DFT results

DFT (r2SCAN) predicts that AgCr4SnSe8 (F-43m, #216) has an Ag-projected mean phonon frequency of 87 cm⁻¹, a Cr-projected mean phonon frequency of 214 cm⁻¹, a Sn-projected mean phonon frequency of 123 cm⁻¹ and a Se-projected mean phonon frequency of 149 cm⁻¹.
HSE06+D3(BJ) gives a P_Ni center in O1-nickel dioxide (P-3m1, #164) (1-in-9 replacement) (remark: doubtful: it includes the strain energy of another functional's geometry) a substitution energy of -4.56 eV.
DFT (r2SCAN) gives Hf2MnAg (P4/mmm) (remark: metallic, and in good metals electrons carry most of the heat) a bulk modulus divided by modulus of rigidity of 2.82, a longitudinal sound velocity of 4.08 km/s, a shear wave velocity of 2.00 km/s, an average elastic wave velocity vm of 2.25 km/s, a Debye temp. of 257 K and a minimal lattice thermal conductivity (k_min) of 0.66 W/m·K.
r2SCAN+rVV10 predicts that CsAgUTe3 (Cmcm, #63) (300 K) has a phonon frequency below which 50% of the heat is carried of 29 cm⁻¹ and a phonon frequency below which 90% of the heat is carried of 73 cm⁻¹.
r2SCAN+U+rVV10 predicts that Fe2SbBr8 (C2/m, #12) has a DOS effective mass md* of the conduction band of 4.8 m0, an effective density of states in the conduction band at room temperature of 2.6e+20 per cm³, an energy of the next same-spin conduction band above the lowest conduction band of 1.74 eV, a hole effective mass of 1.4 m0, a density of states effective mass of holes of 2.0 m0 and an effective density of states at the valence band edge at room temperature of 7.3e+19 per cm³.
DFT-PBEsol predicts that NbNiPt (C2/c, #15) has a lowest zone-centre optic mode frequency (negative when imaginary) of 89.96 cm⁻¹.
r2SCAN+U predicts that a (001) slab of Sc2V4O9 (P2/c, #13) (terminated by V over 3 O and Sc) has a perpendicular relaxation of the outermost vanadium atoms away from the slab's central plane of -0.55 Å.
DFT (r2SCAN) gives Pb3Zr2TiO9 (Cm, #8) a main component Vzz of the EFG tensor at Ti of 5.43 ×10²¹ V/m², an asymmetry parameter η of the Ti EFG tensor of 0.96, a magnitude of the Ti quadrupole coupling constant of 32.4 MHz and a maximum titanium nuclear quadrupole resonance (NQR) frequency of 6.26 MHz.
GW (G0W0 from r2SCAN) gives a (100) slab of Al2MoO6 (P42/mnm, #136) (t_film = 6.7 Å) a calculated min. direct gap of 3.185 eV.
r2SCAN+D3(BJ)-ATM gives Y2SiMoO8 (I-4, #82) ((001) in-plane biaxial strain of +1.2%) a lowest zone-centre optic mode frequency (negative when imaginary) of 102.1 cm⁻¹, a mean clamped-ion dielectric constant of 4.306, an orientationally averaged refractive index in the long-wavelength limit of 2.075 and an optical anisotropy Δn (ne − no) of -0.089.
DFT (r2SCAN) predicts that Ba2Ni7P4 (Pmn21, #31) has a plasma energy of 1.96 eV, a Fermi-surface rms average of vF of 1.85 ×10⁵ m/s, an interconnect figure of merit ρλ of 26.0 ×10⁻¹⁶ Ω m², a lowest Drude plasma frequency of 1.47 eV, a largest principal value of ωp of 2.53 eV and a resistivity × MFP along the best axis of 16.8 ×10⁻¹⁶ Ω m².
DFT (r2SCAN) gives cobalt triphosphide skutterudite a 1D u_rms(Co) at 0 K of 0.033 Å and a 1D u_rms(P) at 0 K of 0.042 Å.
r2SCAN+rVV10 gives Cs2Au2TiTe4 (C222, #21) (300 K) a median mean free path of heat-carrying phonons of 30 nm, a median heat-carrier speed of 1.3 km/s and a median relaxation time τ of the heat carriers of 18 ps.
hybrid DFT (HSE06) predicts that Cu2ZnGeSe2S2 (C2, #5) has a calculated Eg (direct) of 1.46 eV and a calculated band-gap energy (incl. SOC) of 1.41 eV. Experiment gives Cu2ZnGeSe2S2 (alloy, I-4) a band gap of 1.69 eV (film, external quantum efficiency edge).
DFT-PBEsol predicts that Zn2Zr3O8 (C2/m, #12) has a calculated min. direct gap of 3.468 eV.
r2SCAN with HSE06 band edges gives a F_S center in SrSc2S4 (Pnma, #62) (on the 4c site with fractional coordinates (0.09, 0.25, 0.57)) a trap level Et − Ev (1+/0) of 2.30 eV and a trap depth Ec − Et (1+/0) of 0.03 eV.
DFT-PBEsol predicts that Fe5Ir (Cmmm, #65) has an intrinsic resistivity at 300 K of 11.0 micro-ohm cm.
hybrid DFT (HSE06) predicts that interstitial Sc in Lu3ScO6 (R-3) has a trap level Et − Ev (3+/2+) of 4.05 eV, a trap depth Ec − Et (3+/2+) of 1.90 eV, a trap level Et − Ev (2+/1+) of 4.46 eV, a trap depth Ec − Et (2+/1+) of 1.49 eV, a trap level Et − Ev (1+/0) of 5.48 eV and a trap depth Ec − Et (1+/0) of 0.48 eV.
DFT (r2SCAN) predicts that Fr2AgBiF6 (Fm-3m) has a 4d orbital population per Ag atom (occupied states) of 9.9, a centroid of the occupied Ag 4d PDOS (E_VBM = 0) of -1.27 eV, a 6s orbital population per Bi atom (occupied states) of 1.8, a centroid of the occupied Bi 6s PDOS (E_VBM = 0) of -8.67 eV, a 6p orbital population per Bi atom (occupied states) of 1.0 and a centroid of the occupied Bi 6p PDOS (E_VBM = 0) of -5.52 eV.
DFT (r2SCAN) gives Ca2La3Mg3 (Immm, #71) a density of 3.46 g/cm³.
DFT (r2SCAN) predicts that Fe2Co3Al (Cmmm, #65) has a slope of ln(magnetic moment) vs. ln(volume) of 0.30 and a bulk modulus (K) of 204 GPa.
hybrid DFT (HSE06) predicts that PdPtTe3 (R-3) has a calculated band-gap energy (incl. SOC) of 0.00 eV.
DFT (r2SCAN) predicts that Y2InSbO7 (Imma, #74) (300 K) has a cubic force at classical thermal amplitudes (% of harmonic) of 14, a percentage contribution of four-phonon processes to the scattering of heat-carrying phonons of 16 and an off-diagonal contribution to lattice thermal conductivity in percent of 22.
DFT (r2SCAN) gives MoMnFe (R-3m, #166) an enthalpy of formation of 0.15 eV/atom.
r2SCAN+rVV10 predicts that C14H8Br2 (P21, #4) has an elastic stiffness constant C44 of 3.1 GPa, an elastic stiffness constant C55 of 8.0 GPa, an elastic stiffness constant C66 of 6.2 GPa, an elastic stiffness constant C15 of -1.8 GPa, an elastic stiffness constant C25 of 1.8 GPa and an elastic stiffness constant C35 of -4.9 GPa.
r2SCAN+SOC predicts that CrRh4 (I4/m, #87) has a spin magnetization μ₀M of 0.29 T.
DFT (r2SCAN) predicts that Sc8Fe2Zn (Imm2, #44) has a density of 3.94 g/cm³.
vdW-DF2 predicts that rubidium lithium sulfate (RbLiSO4) (F-43m, #216) (remark: doubtful) has a direction-averaged hole mass mh (harmonic mean) of 2.732 m0.
r2SCAN with HSE06 band edges gives a K_Ba center in Ba3(BO3)P (P63/mmc, #194) (4f (1/3, 2/3, z) with z = 0.6) (remark: further charges may be stable) a N_unpaired (q = 0) of 1 and a N_unpaired (q = -1) of 0.00.
DFT (r2SCAN) predicts that ScZr4N4 (C2/m, #12) has a total magnetic moment per atom of 0.00 Bohr magnetons per atom.
r2SCAN shifted to the HSE06 gap+SOC gives Cs2Pb3 (C2/c) an ε∞ of 54.8, a real refractive index (589 nm) of 3.10, a static electronic birefringence of 8.614, a 589 nm birefringence of 0.839, an absorption threshold for vertical transitions at α = 1 μm⁻¹ of 0.25 eV and a calculated blueshift of the absorption onset from the bandgap of 0.08 eV.
DFT (LDA) predicts that Al3GaN2As2 (Amm2, #38) has an enthalpy of formation of -0.63 eV/atom.